Calculated properties

CaPt5P (P4/mmm)
functional: r2SCAN
volume: 16.1 Å³ per atom

Tl4Ti3F13 (C2)
functional: r²SCAN+U
volume: 17.0 Å³ per atom

MgZnO2 (R-3m)
functional: PBEsol
volume: 9.5 Å³ per atom

gray tin (Sn), +2.25% biaxial strain in the (110) plane
functional: PW91
volume: 38.0 Å³ per atom
lab value: unstrained Sn (Fd-3m): volume = 34.19 Å³/atom (diffraction)

orthorhombic BaFe2O4 (barium iron oxide) (Ama2)
functional: r²SCAN+U
volume: 16.3 Å³ per atom
lab value: BaFe2O4 (Cmc21): volume = 15.47 Å³/atom (diffraction)

tetragonal ScBeSi2 (scandium beryllium silicide) (I4/mmm)
functional: PBEsol
volume: 14.2 Å³ per atom

K2PdTeO5 (P21/m)
functional: r2SCAN
volume: 14.6 Å³ per atom

KLiTiO3 (C2/c)
functional: HSE06
volume: 12.6 Å³ per atom

hexagonal intermetallic TiAgAl2 (P-6m2)
functional: PBEsol
volume: 16.1 Å³ per atom

CaPdBN (P4/nmm)
functional: r2SCAN
volume: 13.5 Å³ per atom

hexagonal CsBa2PI2 (P-6m2)
functional: PBEsol+D3(BJ)
volume: 40.4 Å³ per atom

orthorhombic ordered Cd0.5Zn0.5SiAs2 (P2221)
functional: r²SCAN+rVV10
volume: 22.5 Å³ per atom

rutile RuO2
functional: SevenNet-l3i5 (machine-learned potential)
volume: 10.8 Å³ per atom
lab value: volume = 10.45 Å³/atom (diffraction)

tetragonal Sr4Cr3O10 (strontium chromium oxide) (I4/mmm)
functional: r²SCAN+U
volume: 11.9 Å³ per atom

triclinic PdPt2S6 (palladium platinum sulfide) (P-1)
functional: HSE06+D3
volume: 18.2 Å³ per atom

hexagonal LiBaSb (lithium barium antimonide) (P63/mmc)
functional: PET-OMAD-S (machine-learned potential)
volume: 30.8 Å³ per atom
lab value: volume = 31.22 Å³/atom (293 K, diffraction)

ceria (CeO2) (Fm-3m), at 6 GPa
functional: rev-vdW-DF2
volume: 13.2 Å³ per atom
lab value: CeO2 (Fm-3m) at ambient pressure: volume = 13.20 Å³/atom (diffraction)

orthorhombic NdTiNbO6 (neodymium titanium niobium oxide) (P212121)
functional: r2SCAN
volume: 12.3 Å³ per atom

orthorhombic CmRhAl (Pnma)
functional: r2SCAN
volume: 19.6 Å³ per atom

B1 TlCl
functional: PBE
volume: 35.0 Å³ per atom
lab value: TlCl (Pm-3m): volume = 29.68 Å³/atom (diffraction)

rock-salt SrO (Fm-3m), -1% biaxial strain in the (111) plane
functional: PBEsol+D3
volume: 16.4 Å³ per atom
lab value: unstrained SrO (Fm-3m): volume = 14.99 Å³/atom (diffraction)

B2 ScAg (Pm-3m), at 10 GPa
functional: revPBE
volume: 18.7 Å³ per atom
lab value: ScAg (Pm-3m) at ambient pressure: volume = 19.86 Å³/atom (diffraction)

cubic NaSbF6 (Fm-3m)
functional: LDA
volume: 17.3 Å³ per atom
lab value: volume = 17.13 Å³/atom (diffraction)

monoclinic Lu(TeO3)F (P21/m)
functional: r2SCAN
volume: 16.8 Å³ per atom